r²SCAN run on Zr₃CSe₃ (P2₁/m) finished: volume = 20 Å³/atom
GGA-PBEsol run on YO₂ (P4₂/mnm) finished: volume = 15 Å³/atom; vs experiment: YO2 (P21/c): volume 17.16 Å³/atom (diffraction)
r²SCAN run on Sc₆CoZn₅ (Cmmm) finished: volume = 18 Å³/atom
PET-OMat-S (machine-learned potential) run on Tl₂VSCl₅ (I4mm) finished: volume = 28 Å³/atom
SevenNet-0 (machine-learned potential) run on CdAl₄Sb₄S (R3m) finished: volume = 29 Å³/atom
optB88-vdW run on Ag2Cu3Zn (P4/mmm) finished: volume = 15 Å³/atom
PET-OMat-S (machine-learned potential) run on Nb2GaC MAX phase (P63/mmc), +2.4% uniaxial strain along [11-20] finished: volume = 15 Å³/atom
r²SCAN+rVV10 run on BaPtSb (P6̄m2) finished: volume = 29 Å³/atom
r²SCAN run on CuAg₅ (Cmmm) finished: volume = 16 Å³/atom
r²SCAN+rVV10 run on K₂ZnCl₄ (Pnma) finished: volume = 27 Å³/atom; vs experiment: volume 27.97 Å³/atom (diffraction)
r²SCAN+U+rVV10 run on Tl3InV2Cl9 (C2/m) finished: volume = 28 Å³/atom
GGA-PBEsol run on La₄CoSn (C2/m) finished: volume = 28 Å³/atom
PET-MAD-S 1.6 (machine-learned potential) run on antiperovskite Ca₃AuN, under uniaxial strain of -1.2% in the [001] direction finished: volume = 22 Å³/atom; vs experiment: unstrained Ca3AuN (Pm-3m): volume 22.42 Å³/atom (diffraction)
r²SCAN run on Y₂W₂O₉ (P1̄) finished: volume = 12 Å³/atom
r²SCAN run on La2Ir5PtCd (Cm) finished: volume = 19 Å³/atom
r²SCAN run on Rb₇TlCrMo₇Sb₈O₄₈ (Cm) finished: volume = 15 Å³/atom
EAM (force field) run on χ-WCo₃, -3% (0001) biaxial strain finished: volume = 12 Å³/atom; vs experiment: unstrained WCo3 (P63/mmc): volume 11.69 Å³/atom (diffraction)
r²SCAN run on Ca₂RhPtZn (Imm2) finished: volume = 20 Å³/atom
WC run on zincblende BeS (F4̄3m) finished: volume = 14 Å³/atom
r²SCAN run on Ag₄Au₂Bi₃ (C2/m) finished: volume = 22 Å³/atom
r²SCAN run on La₄IrAl (F4̄3m) finished: volume = 30 Å³/atom
PET-OMat-S (machine-learned potential) run on Sc₂FeAuC (P4/mmm), under 4 GPa pressure finished: volume = 15 Å³/atom
r²SCAN+D4 run on Mg2AgInTe4 (I-42m) finished: volume = 33 Å³/atom
vdW-DF3-opt2 run on TiTaSb (I4/mmm) finished: volume = 19 Å³/atom